{"formula": "Sr3La3Si4", "sg": "C2, no. 5", "case": "neutral Sr_La (site 1 of 2), 30-atom simulation cell", "xc": "r2SCAN+SOC", "average DOS within approximately ±0.4 eV of the Fermi level [states/eV per atom]": 0.619}
{"formula": "ScMo2N3", "sg": "P31, no. 144", "xc": "r2SCAN", "net magnetization [μB per atom]": 0.00}
{"formula": "La4PS3", "sg": "Pm-3m, no. 221", "xc": "r2SCAN+rVV10", "volume [Å^3/atom]": 25.8}
{"formula": "kamchatkite KCu3O(SO4)2Cl", "sg": "Pnma, no. 62", "xc": "r2SCAN", "net magnetization [μB per atom]": 0.00}
{"formula": "CsRb2UO4", "sg": "C2/m, no. 12", "xc": "r2SCAN+U", "principal component of the electric field gradient at the cesium site [×10²¹ V/m²]": -29.1, "Cs-site field-gradient asymmetry parameter": 0.41, "absolute value of the nuclear quadrupole coupling constant of cesium [MHz]": 2.42, "highest Cs NQR frequency [MHz]": 0.509, "principal component of the electric field gradient at the rubidium site [×10²¹ V/m²]": -8.02, "Rb-site field-gradient asymmetry parameter": 0.66}
{"formula": "hexagonal GaTe", "sg": "P63/mmc", "case": "+3.6% shear strain between [11-20] and [1-100]", "xc": "rVV10", "remark": "without LO-TO splitting", "highest-frequency Γ mode without LO–TO splitting [cm-1]": 265, "experimental value": "GaTe (P63/mmc): highest zone-centre phonon 287 cm⁻¹ (by Raman spectroscopy, on a film)"}
{"formula": "Pt3Cu2Au", "sg": "Fddd, no. 70", "xc": "r2SCAN", "distance between nearest platinum atoms [angstrom]": 2.67, "dNN(Cu–Au) [angstrom]": 2.72, "dNN(Pt–Cu) [angstrom]": 2.72}
{"formula": "Ca2BiF", "sg": "P21/c, no. 14", "case": "F_Bi", "xc": "r2SCAN+rVV10 with HSE06 band edges", "remark": "further charges may be stable", "charge-state transition level (+1/+2) referenced to the VBM [eV]": 0.56, "charge-state transition level (+1/+2) under the CBM [eV]": 1.00, "charge-state transition level (0/+1) referenced to the VBM [eV]": 1.22, "charge-state transition level (0/+1) under the CBM [eV]": 0.34}
{"formula": "MnP2S6", "sg": "R3", "xc": "r2SCAN+rVV10", "principal component of the electric field gradient at the manganese site [×10²¹ V/m²]": -0.66, "Mn-site field-gradient asymmetry parameter": 0.00, "absolute value of the nuclear quadrupole coupling constant of manganese [MHz]": 5.26, "highest Mn NQR frequency [MHz]": 1.58}
{"formula": "gamma-lithium iron dioxide", "xc": "r2SCAN", "bulk elastic modulus [GPa]": 139, "experimental value": "LiFeO2 (disordered rock salt, Fm-3m): bulk modulus 152.8 GPa (300 K, synchrotron powder XRD)"}
{"formula": "chalcopyrite beryllium silicon nitride", "case": "Li_Be, under the most favorable growth conditions for the defect", "xc": "r2SCAN with HSE06 band edges", "remark": "further charges may be stable", "defect formation energy at the valence band maximum (q = 0) [eV]": 2.71, "defect formation energy at the valence band maximum (q = -1) [eV]": 4.06}
{"formula": "Cu4Au3Zn2", "sg": "P-1, no. 2", "xc": "r2SCAN", "dNN(Cu–Zn) [angstrom]": 2.60, "dNN(Au–Zn) [angstrom]": 2.63}
{"formula": "BeZnSb4", "sg": "P41", "xc": "r2SCAN", "ρ [g cm⁻³]": 5.39, "E_compound − E_competing phases [meV/atom]": 23, "cohesion energy [eV atom⁻¹]": 2.61}
{"formula": "Zr6Al7", "sg": "R-3m, no. 166", "xc": "r2SCAN", "hyperbolic bandwidth [eV]": 0.00, "average imaginary part of the interband relative permittivity (800–2500 nm)": 45}
{"formula": "Rb3KPo2", "sg": "P-4m2", "xc": "r2SCAN+rVV10", "volume [Å^3/atom]": 52.4}
{"formula": "Y3RuIr2", "sg": "P-3m1, no. 164", "xc": "r2SCAN", "Y 4d partial density of states at the Fermi level per eV per Y atom": 0.23, "Ru 4d partial density of states at the Fermi level per eV per Ru atom": 0.44, "Ir 5d partial density of states at the Fermi level per eV per Ir atom": 0.25}